Computed values

Cd2Mg2RbSb3 (space group Pmmm) was studied in r²SCAN+rVV10, where its number of electrons in occupied 5p states per Sb atom equals 4.7 and its Sb 5p-band center vs. VBM (occupied states) equals -2.13 eV.
clinopyroxene CaFeO6Si2 was studied in r²SCAN+U, where its volume per atom equals 11.3 A^3/atom. Measurements on CaFeO6Si2 (C2/c) find a volume of 11.25 Å³/atom (diffraction).
K2NpS6Sc2 (space group C2/m) was studied in r²SCAN+rVV10 (remark: without LO-TO splitting), where its highest phonon wavenumber at q = 0 (without LO–TO splitting) equals 322 cm⁻¹.
BeSb2Si (space group I-42d) was studied in derived from AMSET without the carriers' screening of phonons (r²SCAN's bands fitted to HSE06's, with spin-orbit coupling), and from the phonons' Boltzmann equation (r²SCAN+rVV10), where its maximum p-type thermoelectric figure of merit at 600 K (κ_L scaled from 300 K) equals 0.095.